Computed values

- Ga3 Sn1 (space group I4/mmm): r2SCAN unscreened plasma energy of free electrons 11.20 eV, lowest plasmon 13.49 eV, plasmonic quality −ε1/ε2 at 633 nm 1.6, sunlight absorbed by an opaque piece 11 %, daylight through a 10 nm film 8 %, width of hyperbolic range 0.00 eV
- Pb1 Sn1 Te2 (space group R3m), point defect Te_{Sn}, in the growth that favours it most: r2SCAN+rVV10 with HSE06 band edges (remark: further charges may be stable) formation energy with Fermi level in mid gap 0.90 eV
- Co1 Ir1 O4 (space group Cmmm): r2SCAN+U mean Bader charge (Co) 1.57 e, mean Bader charge (Ir) 2.18 e, mean Bader charge (O) -0.94 e
- Nb2Si (space group Pnma): r2SCAN elastic constant (C44) 123 GPa, elastic constant (C55) 96.3 GPa, elastic constant (C66) 149 GPa
- tin telluride (SnTe) (space group R-3m), +1.5% biaxial strain in the (0001) plane: r2SCAN+rVV10 lowest optical phonon at the zone centre (negative if imaginary) 50.63 cm⁻¹
- C16H14CoN4O2S2 (space group P-1): r2SCAN+rVV10 distance to the next valence band of its spin 0.03 eV
- Ge4 Pb1 Si1 (space group Cc): TM (remark: doubtful: it includes the strain energy of another functional's geometry) energy of mixing from PbGe2 and SiGe2 in the Imm2 structure 13.49 meV/atom
- C1 Hf3 P1 (space group Cmcm): r2SCAN bulk modulus 180 GPa
- AlAs0.875P0.125/Ge heterojunction, coherently strained to (110)-oriented ZnSe0.9375Te0.0625: HSE06+SOC (remark: this method failed a lab check: barrier for electrons) electron barrier from the first layer into the second -0.0300 eV
- Tl6I3ClF2 (space group C2/m): r2SCAN+rVV10 mean Bader basin volume (Tl) 29.9 Å³, mean Bader basin volume (I) 45.9 Å³, mean Bader basin volume (Cl) 29.4 Å³, mean Bader basin volume (F) 16.1 Å³
- CaMn2O4 (space group Pbcm): r2SCAN+D4 lattice constant a 3.151 Å, lattice constant b 9.910 Å, lattice constant c 9.651 Å; vs lab value: a = 3.147, b = 9.953, c = 9.672 Å (20 K, diffraction, on the paper's own axes)
- Tl2TiTe3O12 (space group C2): r2SCAN hole mass (at 19° from a) 2.1 m_e, hole mass (along b) 4.6 m_e, hole mass (at 19° from the normal to the ab plane) 4.6 m_e